Calculated properties

Within r²SCAN+rVV10, tetragonal CuAlSe2(101) covered by bcc Cs(110) (remark: this method failed a lab check: work of separation) is found to have an ideal work of separation of 1.06 J m⁻².

V3Cu (Cmmm) was studied in SevenNet-l3i5 (machine-learned potential), where its min. optical phonon freq. at Γ (imag. as negative) equals 79.48 cm-1.

hexagonal Hf3Ir2AuAl3 (P-62m) was studied in r²SCAN, where its reflectance at 450 nm equals 53 %, its reflectance at 550 nm equals 51 %, its reflectance at 633 nm equals 57 % and its reflectance at 650 nm equals 57 %.

Within r²SCAN + SOC, p-type carriers in rhombohedral BaZnCr2O8 (R-3) is found to have a thermopower S with 1e+18 carriers/cm³ at room temperature of 783 μV/K, a thermopower S with 1e+19 carriers/cm³ at room temperature of 585 μV/K, a thermopower S with 1e+20 carriers/cm³ at room temperature of 386 μV/K and a thermopower S with 1e+21 carriers/cm³ at room temperature of 187 μV/K.

PtP2O7 (P21/c) was studied in r²SCAN, where its bandgap pressure coefficient αP equals 41.8 meV/GPa, its calculated band-gap deformation potential dE_g/d ln V equals -3.56 eV, its calculated direct band gap deformation potential ∂Eg,dir/∂ln V equals -3.56 eV and its modulus of hydrostatic compression equals 85.3 GPa.

Within r²SCAN, Mg2Pt4AlSi3 (P-4m2) is found to have a N(EF) with SOC of 0.43 per eV per atom and a SOC-corrected cohesive energy of 4.89 eV/atom.

Within r²SCAN with HSE06 band edges, a holmium-on-sodium antisite in tetragonal Rb2NaHoF6 (I4/m) (remark: further charges may be stable) is found to have a ZPL position for hole capture by a center of charge +1 of 7.55 eV, a Franck-Condon shift dFC for capture of a hole by a center of charge +1 of 2.06 eV, an average phonon energy for hole capture in charge state +1 of 29 meV, a Huang–Rhys factor (lower bound) for hole capture in the +1 charge state of 71.2, a classical nonradiative hole-trapping barrier (defect charge +1 before capture) of 3.67 eV and a peak photon energy emitted if hole capture by the +1 charge state is radiative of 5.49 eV.

monoclinic C12H6N2S4 (P21/c) was studied in r²SCAN+rVV10, where its main component Vzz of the EFG tensor at N equals -7.42 ×10²¹ V/m², its nitrogen electric field gradient (EFG) asymmetry parameter equals 0.23, its absolute value of the nuclear quadrupole coupling constant of nitrogen equals 3.67 MHz and its position of the highest-frequency peak in the nitrogen NQR spectrum equals 2.96 MHz.

Within r²SCAN, the (2-21) triclinic Ca4ZrN4 surface (P-1) (Ca4ZrN4-terminated, with Ca4ZrN4 beneath) is found to have a calculated surface band gap of 0.79 eV.

monoclinic Ca2AtCl3 (C2/m) was studied in r²SCAN+rVV10, where its At 6p orbital occupancy per atom equals 5.6, its At 6p-band center vs. VBM (occupied states) equals -1.08 eV, its Cl 3p orbital occupancy per atom equals 5.8 and its Cl 3p-band center vs. VBM (occupied states) equals -3.08 eV.

Within r²SCAN+rVV10, orthorhombic KLa2CuSe4 (Cmcm) is found to have an electron DOS effective mass of 0.98 m_0, an effective density of states in the conduction band at room temperature of 2.4e+19 per cm³, a CB1–CB2 separation of 0.00 eV, a hole mass of 1.3 m_0, a density of states effective mass of holes of 1.9 m_0 and a hole effective density of states (Nv) at room temperature of 6.4e+19 per cm³.

rhombohedral MoO2 (R3m) (for T = 300 K) was studied in r²SCAN+U+rVV10, where its median phonon group velocity (heat-carrying modes, minimum-κ direction) equals 1.8 km s⁻¹ and its median heat-carrier lifetime in the least thermally conductive direction equals 36 ps.

B2 MgAg (Pm-3m) was studied in LDA, where its volume equals 17 Å³ per atom. Experimentally, it has a volume of 17.64 Å³/atom (diffraction).

amorphous Ge28Se53S19 was studied in r²SCAN with HSE06's shift (remark: a learned potential made the glass; this method failed a lab check: Tauc gap, between like materials), where its calculated Tauc gap equals 2.003 eV.

Within r²SCAN with HSE06 band edges, Sc on Ca's site in CaSc2TiO6 (R3) (remark: further charges may be stable; Its formation energy is below zero at every Fermi level, so either the crystal takes up this defect in bulk, or a competing phase that would limit it isn't listed) is found to have a FWHM at room temperature of the luminescence from hole capture by a centre of charge 0 of 0.65 eV.

M-fergusonite TmNbO4 was studied in r²SCAN, where its average QTAIM atomic volume of Tm equals 11.6 Å3, its average QTAIM atomic volume of Nb equals 9.5 Å3 and its average QTAIM atomic volume of O equals 12.5 Å3.

A neutral missing calcium atom (site 1 of 2) in trigonal ordered CaAuP0.5Sb0.5 (P3m1) (24-site supercell, all Δμ = 0 relative to the elemental phases) was studied in optB88-vdW (remark: doubtful: it includes the strain energy of another functional's geometry), where its defect formation enthalpy ΔHf equals 2.5 eV.

pyrargyrite (Ag3SbS3) (R3c) was studied in r²SCAN, where its NLO coefficient d_powder equals 16.3 pm/V, its largest nonlinear optical coefficient d with fundamental and second harmonic polarised in the same direction equals 39.4 pm/V and its Miller's delta equals 0.049 pm/V.

Within r²SCAN, NaCaInF6 (P3) (remark: without LO-TO splitting) is found to have a highest-frequency Γ mode without LO–TO splitting of 441 cm-1.

Within r²SCAN, hexagonal Ca3CuGa3Si2 (P-62m) is found to have an unscreened Drude plasma frequency ħω_p of 3.23 eV, a lowest of the three principal unscreened plasma energies of 3.13 eV, a lowest bulk plasmon energy of 13.92 eV, a solar absorptance at zero transmittance of 42 %, a daylight transmittance of a 10 nm film of 15 % and a width of the hyperbolic frequency range of 0.00 eV.

Ni2P2Se3S3 (P1) was studied in r²SCAN+rVV10, where its bandgap pressure coefficient αP equals -48.2 meV/GPa, its calculated band-gap deformation potential dE_g/d ln V equals 1.36 eV, its calculated direct band gap deformation potential ∂Eg,dir/∂ln V equals 1.31 eV, its slope of ln(magnetic moment) vs. ln(volume) equals 0.13 and its modulus of hydrostatic compression equals 28.2 GPa.

Within r²SCAN+rVV10, orthorhombic antiperovskite Ba3GeO(010) covered by rock-salt CdO(100) is found to have an ideal work of separation of 1.07 J m⁻² and a smallest cross-interface atomic separation of 2.24 Å.

Within r²SCAN, monoclinic Ca4TbO(BO3)3 (Cm) (for T = 300 K) is found to have a median vg of heat-carrying phonons of 2.7 km s⁻¹.

Tl2MnI5 (P1) was studied in r²SCAN+U+rVV10, where its ΔE_hull equals 98 meV atom⁻¹, its calculated density equals 5.87 g/cc and its energy of formation including the spin-orbit interaction equals -0.547 eV/atom.